{"compound": "film of body-centered tetragonal indium(101) on zircon-type zirconium silicate (100)", "method": "r2SCAN+rVV10 with HSE06 band edges", "remark": "this method failed a lab check: a barrier's change between two metals on one substrate", "barrier height ΦBn [eV]": 1.61, "barrier height ΦBp [eV]": 4.88}
{"compound": "ordered Sc₀.₅Al₀.₅N", "space_group": "I4₁/amd, #141", "system": "under 8 GPa", "method": "PBEsol", "calculated Eg^dir [eV]": 0.887}
{"compound": "ThFe₂SiC", "space_group": "Cmcm, #63", "method": "r²SCAN", "centre of gravity of the occupied Si 3p states with respect to the Fermi energy [eV]": -3.35, "per-atom electron population of the occupied C(2p) states": 3.2, "centre of gravity of the occupied C 2p states with respect to the Fermi energy [eV]": -3.34}
{"compound": "SrAu₈Bi₃", "space_group": "P3m1, #156", "method": "r²SCAN", "calculated energy band gap [eV]": 0.00}
{"compound": "ordered Sb₂S₁.₅Se₀.₅Te", "space_group": "R3m, #160", "method": "r2SCAN+D3(BJ)-ATM", "remark": "doubtful: the gap is so narrow that the bands may be inverted", "average electron effective mass [m_e]": 0.57}
{"compound": "CaTi₄S₈", "space_group": "R-3m, #166", "method": "r²SCAN", "mean Bader charge on calcium atoms [e]": 1.55, "mean Bader charge on titanium atoms [e]": 1.81, "mean Bader charge on sulfur atoms [e]": -1.10}
{"compound": "fcc cobalt(110) on a rhombohedral boron subphosphide (10-11) substrate", "method": "r2SCAN+rVV10", "remark": "this method failed a lab check: work of separation", "ideal work of separation [J m⁻²]": 3.42}
{"compound": "tetragonal barium magnesium disilicate", "system": "Al-for-Si substitution", "method": "r2SCAN with HSE06 band edges", "remark": "further charges may be stable", "emission linewidth at 300 K for electron capture by the 0 charge state [eV]": 0.71}
{"compound": "MgMnSnF₆", "space_group": "P312, #149", "method": "r2SCAN+U", "mean atoms-in-molecules (AIM) basin volume for Mg [Å3]": 4.5, "mean atoms-in-molecules (AIM) basin volume for Mn [Å3]": 10.1, "mean atoms-in-molecules (AIM) basin volume for Sn [Å3]": 20.2, "mean atoms-in-molecules (AIM) basin volume for F [Å3]": 15.6}
{"compound": "H-lanthanum borate", "space_group": "P2₁/m, #11", "system": "CB electrons", "method": "r2SCAN+SOC", "Seebeck coefficient S at T = 900 K and doping concentration 1e+18 cm⁻³ [uV/K]": -792, "Seebeck coefficient S at T = 900 K and doping concentration 1e+19 cm⁻³ [uV/K]": -594, "Seebeck coefficient S at T = 900 K and doping concentration 1e+20 cm⁻³ [uV/K]": -396, "Seebeck coefficient S at T = 900 K and doping concentration 1e+21 cm⁻³ [uV/K]": -201}
{"compound": "BaZr4(PO4)6", "space_group": "R-3", "method": "r²SCAN", "E_hull [meV atom⁻¹]": 0.0, "cohesion energy [eV per atom]": 6.27, "mass density [g/cm3]": 3.40}
{"compound": "CuAu-ordered AgInSe2", "space_group": "P-4m2", "method": "Boltzmann equation in r2SCAN", "fraction of the phonon thermal conductivity carried by interband tunneling at 300 K (r2SCAN BTE) [%]": 7.47, "highest-to-lowest directional ratio of lattice thermal conductivity κl at 300 K obtained by solving the BTE with r2SCAN force constants": 1.49, "smallest eigenvalue of the κL tensor at 300 K (r2SCAN-BTE) [W/mK]": 0.88, "mean fractional phonon linewidth at T = 300 K from r²SCAN Boltzmann transport calculations [%]": 6.08, "average lattice thermal conductivity at 300 K from the Boltzmann transport equation with r2SCAN [W/mK]": 1.17, "measured": "AgInSe2 (chalcopyrite, I-42d): thermal conductivity = 3 W/(m K) (300 K)"}
{"compound": "Hf3TaNi4AlSn3", "space_group": "P-42m", "method": "r²SCAN", "net magnetization [μB/atom]": 0.00}
{"compound": "Ta(110) on TiO2(110) (brookite structure)", "method": "r2SCAN+rVV10", "remark": "this method failed a lab check: a work of adhesion's change between two substrates", "ideal work of separation [J m⁻²]": 2.61, "Wad (capped at 2γ_metal) [J m⁻²]": 2.61, "wetting angle θ [degrees]": 95.0}
{"compound": "Sc₃GaO₆", "space_group": "Cmc2₁, #36", "system": "p-type transport", "method": "HSE06+SOC", "peak thermoelectric power factor per relaxation time at 300 K for a thermopower magnitude of 100 μV/K or more [×10¹⁰ W/(m K² s)]": 8.0}
{"compound": "SrBi₂O(BO₃)₂", "space_group": "P6₃/m, #176", "method": "r2SCAN+rVV10 shifted to the HSE06 gap", "threshold energy for direct absorption of 1 per micrometer [eV]": 4.07, "calculated absorption onset relative to the band gap [eV]": 0.15, "threshold energy for direct absorption of 10 per micrometer [eV]": 4.08, "direct optical absorption coefficient α at λ = 589 nm [per μm]": 0.00, "ideal solar conversion efficiency of a 0.5 micron thick PV cell without phonon-assisted absorption [%]": 0.0}
{"compound": "Ca₃HfPd₄", "space_group": "P4/mmm, #123", "method": "r²SCAN", "partial DOS of Ca 3d states at EF per eV and Ca atom": 0.28, "partial DOS of Hf 5d states at EF per eV and Hf atom": 0.96, "partial DOS of Pd 4d states at EF per eV and Pd atom": 0.16}
{"compound": "Na6PoO5", "space_group": "I4mm", "method": "r2SCAN shifted to the HSE06 gap+SOC", "RI at 589 nm (polarization ⊥ c)": 2.07, "refractive index along the c axis at 589 nm": 2.12}
{"compound": "tsumgallite (gallium oxyhydroxide)", "method": "HSE06", "calculated energy band gap [eV]": 5.46, "measured": "GaO(OH) (Pnma): band gap = 5.27 eV (film)"}
{"compound": "Mn₃Ge₂", "space_group": "R-3m, #166", "method": "r²SCAN", "average volume per atom [Å³/atom]": 15.1}
{"compound": "LaTa₂O₅N", "space_group": "P2₁, #4", "method": "r²SCAN", "conduction-band effective mass at 2° from the normal to the (001) plane [m_e]": 0.60, "me* along b [m_e]": 1.6, "electron effective mass me* at 2° from a [m_e]": 5.7}
{"compound": "NdZn3", "space_group": "Pnma", "method": "r²SCAN", "phonon energy at 50% accumulation of the 77 K electrical resistivity [meV]": 9.3}
{"compound": "Nb₄Ru₂NiAl₉", "space_group": "P4mm, #99", "method": "PET-OMat-S (machine-learned potential)", "GH [GPa]": 58.38, "Hill Young's modulus EH [GPa]": 154.3, "elastic constant C11 [GPa]": 206.2, "elastic constant C12 [GPa]": 118.3, "elastic constant C13 [GPa]": 114.1, "elastic constant C33 [GPa]": 192.7}
{"compound": "brannerite-type manganese metavanadate", "space_group": "C2/m, #12", "method": "r2SCAN+U", "V quadrupolar coupling magnitude [MHz]": 6.48, "maximum vanadium nuclear quadrupole resonance (NQR) frequency [MHz]": 1.37}
{"compound": "yttrium molybdate", "space_group": "P-42₁m, #113", "system": "Mg-for-Y substitution, at the chemical potential limit most favorable to the defect", "method": "r2SCAN with HSE06 band edges", "defect formation energy at the valence band maximum (q = +1) [eV]": 1.83, "defect formation energy at the valence band maximum (q = 0) [eV]": 2.65, "defect formation energy at the valence band maximum (q = -1) [eV]": 4.04}
{"compound": "rock-salt rubidium bromide", "space_group": "Fm-3m, #225", "system": "CB electrons", "method": "r2SCAN+SOC", "peak relaxation-time-normalized power factor at 300 K [×10¹⁰ W/(m K² s)]": 2.6, "peak relaxation-time-normalized power factor at 600 K [×10¹⁰ W/(m K² s)]": 7.1, "peak relaxation-time-normalized power factor at 900 K [×10¹⁰ W/(m K² s)]": 13}
{"compound": "Mg2Pd5Te", "space_group": "Pbam", "method": "r²SCAN", "average volume per atom [Å³/atom]": 16.2}
{"compound": "Pd₂CuSn₄", "space_group": "R-3m, #166", "system": "+1.6% isotropic strain within the (10-10) plane", "method": "r²SCAN", "average volume per atom [Å³/atom]": 21.1}
{"compound": "C₂₈Cl₁₄O₆", "space_group": "P2₁/c, #14", "method": "rVV10", "first-shell ⟨d⟩ at the Cl site [Å]": 1.726}
{"compound": "YCo₃Al₂", "space_group": "P6/mmm, #191", "system": "double counting: fixed, bands: r2scan, kelvin: 600", "method": "r2SCAN+DMFT at 600 K with a fixed double counting", "proportion of states on the magnetic ions at the poorer edge of the DMFT band gap, defined as 0 if the gap is absent or set by a broad band [%]": 0.00}
{"compound": "HfTa5C4", "space_group": "C2/m", "method": "r²SCAN", "volume-specific absorption cross-section σ_abs/V of a small sphere in H₂O (400–700 nm) [μm²/μm³]": 13, "volume-specific absorption cross-section σ_abs/V of a small sphere in H₂O (700–1350 nm) [μm²/μm³]": 4.7}
{"compound": "Sr₂ZnO₂I₂", "space_group": "C2/m, #12", "method": "AM05", "remark": "without LO-TO splitting", "maximum zone-center phonon frequency (no LO-TO splitting) [1/cm]": 639}